Computed values

At the r²SCAN level, YAgSn (space group P63mc, #186) shows a mean atomic volume of 23.8 A^3/atom.
At the r2SCAN+rVV10 level, AgGaIBr3 (space group P1, #1) shows a mean atomic volume of 33.0 A^3/atom.
At the GGA-PBEsol level, ZrNb3C4 (space group Pm-3m) shows a mean atomic volume of 11.4 A^3/atom.
According to GGA-PBEsol, Hf2GeSiO8 (space group P-4m2) has a mean atomic volume of 11.7 A^3/atom.
According to r²SCAN, TiVRhGa (space group F-43m) has a mean atomic volume of 14.4 A^3/atom.
According to HSE, Er2OS2 (space group P21/c) has a mean atomic volume of 18.6 A^3/atom.
According to r²SCAN, LaCu2AlSn (space group P4/nmm, #129) has a mean atomic volume of 20.0 A^3/atom.
According to r2SCAN+U+rVV10, CsGe2VBr8 (space group P-3) has a mean atomic volume of 31.0 A^3/atom.
At the PET-OMat-S+D3(BJ) (machine-learned potential) level, GeSeS (space group P-4m2, #115) (periodic 2/2 multilayer) shows a mean atomic volume of 23.2 A^3/atom.
In experiments on C8H9IO2 (Cmc21), the volume is 11.51 Å³/atom (296 K, diffraction). At the r2SCAN+rVV10 level, C8H9IO2 (space group Cmc21, #36) shows a mean atomic volume of 10.7 A^3/atom.
At the r²SCAN level, CuAu2Sn4 (space group C2/m, #12) shows a mean atomic volume of 22.7 A^3/atom.
As measured, unstrained TiCr2 (P63/mmc) has a volume of 14.05 Å³/atom (diffraction). According to MACE-MPA-0 (machine-learned potential), TiCr2 (space group Fd-3m, #227) ((001) biaxial strain, ε = +3%) has a mean atomic volume of 13.7 A^3/atom.
At the r²SCAN level, FePt3Cu (space group C2/c, #15) shows a mean atomic volume of 14.1 A^3/atom.
According to PET-OMat-S+D3(BJ) (machine-learned potential), GaAl3PAs3 (space group P3m1, #156) has a mean atomic volume of 22.1 A^3/atom.
At the r2SCAN+rVV10 level, InGa2N3 (space group Pna21, #33) shows a mean atomic volume of 12.5 A^3/atom.
According to N12, AgAu (space group Pmma) has a mean atomic volume of 17.2 A^3/atom.
According to r2SCAN+rVV10, (NH4)2S (space group Fm-3m, #225) has a mean atomic volume of 9.6 A^3/atom.
According to r²SCAN, CaYPd5As2 (space group P4/mmm, #123) has a mean atomic volume of 17.9 A^3/atom.
According to r²SCAN, Na2Li2Sr2CaSi2N6 (space group P1, #1) has a mean atomic volume of 13.5 A^3/atom.
At the MS-PBEl level, Cu2HgGeTe2SSe (space group Cm, #8) (uniaxial strain ε = +2.4% along [001]) shows a mean atomic volume of 25.5 A^3/atom.
According to r²SCAN, Ru2Ni3Si5 (space group Cmmm, #65) has a mean atomic volume of 11.6 A^3/atom.
In experiments on KNbO3 (Amm2) at ambient pressure, the volume is 12.94 Å³/atom (diffraction). At the HSE level, potassium metaniobate (KNbO3) (space group Amm2, #38) (pressure: 10 GPa) shows a mean atomic volume of 12.1 A^3/atom.
According to r²SCAN, Gd3Y13O23 (space group P1) has a mean atomic volume of 15.5 A^3/atom.
According to r²SCAN, K3NbO4 (space group I-42m, #121) has a mean atomic volume of 21.7 A^3/atom.